At the HSE level, orthorhombic NaO5V2 (Pmmn, orthorhombic) shows a calculated band gap of 1.55 eV. As measured, it has an optical gap of 0.9 eV (single crystal, 300 K, ellipsometry).
According to HSE, triclinic C12H28N4O2P2 (P-1, triclinic) has a calculated band gap of 4.02 eV.
At the TM level, hcp cobalt (-1.6% uniaxial strain along [1-100]) shows a calculated band gap of 0.00 eV. In the lab, unstrained Co (P63/mmc) shows a band gap of 0 eV (a metal, no gap).
According to HSE, cubic Ba2HoO6Re (Fm-3m, cubic) (remark: 4f levels left out) has a calculated band gap of 0.74 eV.
At the HSE level, Ba2MgHgO4 (P2/m) shows a calculated band gap of 3.08 eV.
According to HSE, trigonal CrH6K2Li (P-3m1, trigonal) has a calculated band gap of 4.76 eV.
At the PBE0 level, monoclinic Ba3O15Sr2Ti5 (C2/m, monoclinic) (on the r2SCAN structure) shows a calculated band gap of 4.00 eV. In the lab, Ba0.6Sr0.4TiO3 (alloy, Pm-3m) shows an optical gap of 3.1 eV (ceramic, UV-vis absorption).
At the HSE level, HfZrNbN3 (P63mc) shows a calculated band gap of 0.00 eV.